{"compound": "orthorhombic In₂O₃", "space_group": "Cmc2₁", "method": "HSE06", "conduction-band effective mass [m₀]": 0.31, "measured": "In2O3 (Ia-3): electron mass 0.3 m_e (crystalline)"}
{"compound": "monoclinic ordered CaIrIn₁.₅Al₀.₅", "space_group": "Cm", "method": "r²SCAN", "Ir 5d PDOS per atom integrated over occupied states": 8.4, "occupied Ir 5d band center relative to the Fermi level [eV]": -2.33, "In 5s PDOS per atom integrated over occupied states": 1.2, "occupied In 5s band center relative to the Fermi level [eV]": -5.75, "In 5p PDOS per atom integrated over occupied states": 2.3, "occupied In 5p band center relative to the Fermi level [eV]": -2.93}
{"compound": "cubic Mg₂Si", "space_group": "Fm3̄m", "system": "based on the r2SCAN crystal structure", "method": "G0W0 from PBE", "calculated energy gap [eV]": 0.62, "measured": "band gap 0.77 eV (extrapolated to 0 K)"}
{"compound": "triclinic BeInVF₆", "space_group": "P1", "method": "r²SCAN+U+rVV10", "local magnetic moment on V [μB]": 1.49}
{"compound": "trigonal ordered K₀.₅Na₀.₅CuTe₀.₅Se₀.₅", "space_group": "P3̄m1", "system": "under +5.4% shear between [112̄0] and [11̄00]", "method": "HSE06", "calculated energy gap [eV]": 0.63}
{"compound": "tetragonal Mg₅Ga₄Al₄", "space_group": "I4/m", "method": "r²SCAN", "PDOS(EF) of gallium 4s orbitals per eV per atom of Ga": 0.058, "PDOS(EF) of gallium 4p orbitals per eV per atom of Ga": 0.56, "PDOS(EF) of aluminum 3p orbitals per eV per atom of Al": 0.24}
{"compound": "trigonal NaCo₂F₆", "space_group": "P312", "method": "r²SCAN+U", "crystal density [g/cm^3]": 4.04, "decomposition energy ΔEd (compound minus competing phases) [meV atom⁻¹]": 59}
{"compound": "LaIrSi", "space_group": "P63/mmc", "method": "r²SCAN", "reflectance at a wavelength of 450 nm [%]": 47, "reflectance at a wavelength of 550 nm [%]": 45, "reflectance at a wavelength of 633 nm [%]": 48, "reflectance at a wavelength of 650 nm [%]": 47}
{"compound": "monoclinic Cs₂SnSeS₂", "space_group": "C2/m", "method": "HSE06", "calculated direct band gap [eV]": 3.22, "calculated electronic band gap Eg with SOC included [eV]": 3.08, "calculated smallest same-k valence-to-conduction gap with SOC [eV]": 3.15}
{"compound": "LaMg5Ga3", "space_group": "Cmcm", "method": "r²SCAN", "interband part of Im ε(ω) at a photon energy of 3 eV": 14, "interband part of Im ε(ω) at a photon energy of 5 eV": 3.5}
{"compound": "orthorhombic SrCu₂O₃", "space_group": "Cmmm", "method": "r²SCAN", "√⟨u_a²⟩ of O at 298 K [Å]": 0.076, "rms displacement of O along the b axis at 298 K [Å]": 0.071, "u_rms of O along c at 298 K [Å]": 0.120}
{"compound": "tetragonal Al₆P₂As₃Sb", "space_group": "P4̄m2", "method": "GGA-PBEsol", "softest optical mode frequency at q = 0 (negative if unstable) [cm⁻¹]": 54.47}
{"compound": "orthorhombic K₂Hg₃Sn₂S₈", "space_group": "Aea2", "method": "r²SCAN+rVV10", "conduction-band effective mass [m₀]": 0.37}
{"compound": "C13H14CoN2O8S2", "space_group": "P-1", "method": "r²SCAN+rVV10", "formation enthalpy [eV/atom]": -0.48}
{"compound": "tetragonal CsRbSrI₄", "space_group": "I4mm", "method": "r²SCAN", "bandgap (r2SCAN, SOC not included) [eV]": 4.23}
{"compound": "triclinic C₁₈H₁₅Cl₃O₂", "space_group": "P1̄", "method": "r²SCAN + SOC", "band gap Eg including spin-orbit coupling (r2SCAN) [eV]": 2.58}
{"compound": "rhombohedral ordered Sc₂AgGa₀.₅Al₀.₅", "space_group": "R3̄m", "method": "r²SCAN", "B0 [GPa]": 87}
{"compound": "PdCu5Zn2", "space_group": "Pbam", "method": "r²SCAN", "formation enthalpy [eV/atom]": -0.16}
{"compound": "Sr6RhIr", "space_group": "Amm2", "method": "r²SCAN+rVV10", "single-crystal elastic constant C44 [GPa]": 14.9, "single-crystal elastic constant C55 [GPa]": 9.4, "single-crystal elastic constant C66 [GPa]": 16.0}
{"compound": "orthorhombic Ca₈Mn₆Ti₂O₂₃", "space_group": "Pmm2", "method": "r²SCAN+U", "first-neighbor distance r(Ti–O) [Å]": 1.75, "first-neighbor distance r(Mn–O) [Å]": 1.81, "first-neighbor distance r(Ca–O) [Å]": 2.48}
{"compound": "ReO3-type AlF₃", "system": "neutral point defect Heᵢ, supercell of 64 atoms", "method": "r²SCAN", "greatest distance moved by any host atom [Å]": 0.008}
{"compound": "rhombohedral ordered K₂S₀.₅Se₀.₅", "space_group": "R3̄m", "method": "GGA-PBEsol", "εs": 6.2}
{"compound": "tetragonal SrSeO₄(001) slab", "space_group": "I4₁/a", "system": "film thickness 12.1 Å", "method": "GGA-PBEsol", "surface ionization energy [eV]": 7.23}
{"compound": "monoclinic BaCuSi₂P₃", "space_group": "P2₁/m", "method": "r²SCAN + SOC", "remark": "The undoped crystal's own electrons and holes change the coefficient by 10 μV/K or more up to 10¹⁸ per cm³ at 900 K, and the second set's often at heavier doping and lower temperature too. Those values hang on the gap, and on giving electrons and holes the same relaxation time. r2SCAN usually makes a gap too narrow. HSE06 gives these bands a gap of 1.13 eV", "undoped thermopower S at 600 K with relaxation time inversely proportional to the DOS [μV K⁻¹]": -373, "undoped thermopower S at 900 K with relaxation time inversely proportional to the DOS [μV K⁻¹]": -297}
{"compound": "orthorhombic Na₂MgSiO₄", "space_group": "Pna2₁", "method": "r²SCAN", "formation enthalpy [eV/atom]": -2.67}
{"compound": "monoclinic Ca₂GdRuO₆", "space_group": "Pc", "method": "r²SCAN", "average Bader charge of Ca [e]": 1.58, "average Bader charge of Gd [e]": 2.15, "average Bader charge of Ru [e]": 2.13, "average Bader charge of O [e]": -1.24}
{"compound": "amorphous Si₀.₅₅Mg₀.₄₅O₀.₉₁N₀.₄₃", "method": "a learned potential", "density (d) [g/cm^3]": 2.790, "number of atoms per unit volume [atoms/nm³]": 83.676, "average cation coordination number": 4.350}
{"compound": "Sr4Ti5Si4O22", "space_group": "C2/m", "system": "(001) surface, ending in 2 O over Ti4O4, from the bulk band edges", "method": "HSE06", "conduction band minimum below the vacuum level [eV]": 5.71}
{"compound": "cubic NdTl₃", "space_group": "Pm3̄m", "method": "r²SCAN", "Vzz(Nd) [×10²¹ V/m²]": 0.00, "Vzz(Tl) [×10²¹ V/m²]": 28.9, "quadrupole asymmetry parameter for thallium": 0.00}
{"compound": "rhombohedral CuScTe₂", "space_group": "R3m", "system": "at a temperature of 300 K", "method": "r²SCAN+rVV10", "cubic anharmonicity of the forces at classical thermal amplitudes as a percentage of the harmonic term": 22, "100 × τ_4ph⁻¹/τ_total⁻¹ for heat-carrying modes": 10, "coherence contribution to lattice thermal conductivity in percent": 1}
{"compound": "CuSn2As3", "space_group": "Cc", "method": "PET-OMAD-S (machine-learned potential)", "formation enthalpy [eV/atom]": -0.04}
{"compound": "Lu3Y13O24", "space_group": "P1", "method": "r²SCAN", "Lu 5d PDOS per atom integrated over occupied states": 1.2, "lutetium 5d band centre (filled states only, valence band top at zero) [eV]": -2.11, "Lu 4f PDOS per atom integrated over occupied states": 14, "lutetium 4f band centre (filled states only, valence band top at zero) [eV]": -1.39, "Y 4d PDOS per atom integrated over occupied states": 1.2, "yttrium 4d band centre (filled states only, valence band top at zero) [eV]": -2.08}